{"formula": "C4H5N2O3P", "sg": "P21/c", "xc": "HSE", "calculated lowest direct bandgap [eV]": 4.21, "calculated electronic band gap Eg with SOC included [eV]": 4.21}
{"formula": "Rb2KNiF6", "sg": "I4/mmm", "xc": "HSE", "calculated lowest direct bandgap [eV]": 3.09}
{"formula": "HfSeS", "sg": "P3m1", "xc": "GW (G0W0 from r²SCAN)", "calculated lowest direct bandgap [eV]": 2.76, "quasiparticle weight at the valence band maximum": 0.77, "Z_CBM": 0.77, "calculated electronic band gap Eg with SOC included [eV]": 1.67, "calculated direct gap Eg,dir with spin-orbit coupling included [eV]": 2.58}
{"formula": "Cs2SeCl2F4", "sg": "I4/mmm", "xc": "HSE", "calculated lowest direct bandgap [eV]": 3.48, "calculated electronic band gap Eg with SOC included [eV]": 3.46}
{"formula": "YFeGe2O7", "sg": "C2/m", "xc": "HSE", "calculated lowest direct bandgap [eV]": 4.21}
{"formula": "CsHoIn2Br6", "sg": "R3", "xc": "HSE", "remark": "4f levels left out", "calculated lowest direct bandgap [eV]": 4.08}
{"formula": "terbium scandate (TbScO3)", "sg": "Pnma", "case": "structure from r2SCAN relaxation", "xc": "G0W0 from PBE", "remark": "4f levels left out", "calculated lowest direct bandgap [eV]": 6.98, "measured": "TbScO3 (Pnma): optical gap = 5.61 eV (extrapolated as a direct edge, at an unstated temperature, by spectroscopic ellipsometry, on a film)"}
{"formula": "defect chalcopyrite zinc aluminum telluride", "xc": "HSE", "calculated lowest direct bandgap [eV]": 2.55}
{"formula": "ferroelectric lithium tantalate", "xc": "HSE", "calculated lowest direct bandgap [eV]": 5.41, "calculated electronic band gap Eg with SOC included [eV]": 5.26, "measured": "smallest direct gap = 4.9 eV (298 K), optical gap = 4.7 eV (near-stoichiometric ferroelectric LiTaO3, UV-visible-NIR absorption)"}
{"formula": "KLiBeF4", "sg": "P63", "xc": "HSE", "calculated lowest direct bandgap [eV]": 9.29, "calculated electronic band gap Eg with SOC included [eV]": 9.20}
{"formula": "Cd4BeS5", "sg": "I-4", "xc": "r²SCAN+rVV10", "calculated lowest direct bandgap [eV]": 2.02}
{"formula": "Li4PbFeO6", "sg": "C2", "xc": "r²SCAN+U", "calculated lowest direct bandgap [eV]": 0.75, "calculated electronic band gap Eg with SOC included [eV]": 0.61}
{"formula": "SrCaMgBr6", "sg": "P-31c", "xc": "HSE", "calculated lowest direct bandgap [eV]": 5.55, "calculated electronic band gap Eg with SOC included [eV]": 5.45}
{"formula": "KCoAsO4", "sg": "R-3", "xc": "HSE", "calculated lowest direct bandgap [eV]": 3.84}
{"formula": "Fr4OsO6", "sg": "R-3c", "xc": "r²SCAN", "calculated lowest direct bandgap [eV]": 1.87, "calculated electronic band gap Eg with SOC included [eV]": 1.68, "calculated direct gap Eg,dir with spin-orbit coupling included [eV]": 1.68}
{"formula": "Li9Mg3(PO4)4F3", "sg": "P63", "xc": "r²SCAN", "calculated lowest direct bandgap [eV]": 6.56}